When FeCoRuGe (R-3m) (2 + 2 superlattice) is calculated with HISS, the net magnetic moment μ is 1.27 μB per atom. When FeCoRuGe (F-43m) is measured, the saturation moment per atom is 1.25 μB (5 K, isothermal magnetisation).

We ran r2SCAN on Zr2TiMo4CrN3 (P4/mmm) and found that its mean atomic volume is 13.1 A^3/atom.

We ran PBEsol on Y2Cu2Ga (Cmmm) and found that its electronic density of states near the Fermi level (within about 0.2 eV) is 0.708 states/eV per atom, its isotropic shear modulus μ (Hill approximation) is 28.29 GPa, its Hill Young's modulus E_H is 75.95 GPa, its Poisson's ratio (Voigt–Reuss–Hill average) is 0.343, its longitudinal sound velocity v_l (polycrystalline) is 4.277 km/s and its polycrystalline transverse sound velocity is 2.093 km/s.

When ZrPdSi (Pnma) is calculated with r2SCAN + SOC (remark: The undoped crystal's own electrons and holes change the coefficient by 10 μV/K or more up to 10²¹ per cm³ at 300 K, up to 10²¹ at 600 K and up to 10²¹ at 900 K, and the second set's often at heavier doping and lower temperature too. Those values, of which some even have their sign reversed, hang on the overlap, and on giving electrons and holes the same relaxation time. HSE06 gives these bands no gap), the Seebeck coefficient S_a of the undoped material at 300 K is 25 μV K⁻¹, the Seebeck coefficient S_a of the undoped material at 600 K is 47 μV K⁻¹, the Seebeck coefficient S_a of the undoped material at 900 K is 35 μV K⁻¹, the Seebeck coefficient along b at zero doping and T = 300 K is -22 μV K⁻¹, the Seebeck coefficient along b at zero doping and T = 600 K is -29 μV K⁻¹ and the Seebeck coefficient along b at zero doping and T = 900 K is -26 μV K⁻¹.

When NpMoO4 (Cmmm) is calculated with r2SCAN+U, the average QTAIM charge of Np is 2.70 e, the average QTAIM charge of Mo is 2.07 e and the average QTAIM charge of O is -1.19 e.

We ran HSE06 on Na3C7H2 (P321) and found that its computed electronic band gap is 0.00 eV.

When Be2Ge2PBi2As (P1) is calculated with HSE06, the computed electronic band gap is 0.51 eV.

We ran r2SCAN on Ti4Co7Ge6 (Im-3m) and found that its magnetic polarization J is 0.050 T and its P(E_F) is 88 %.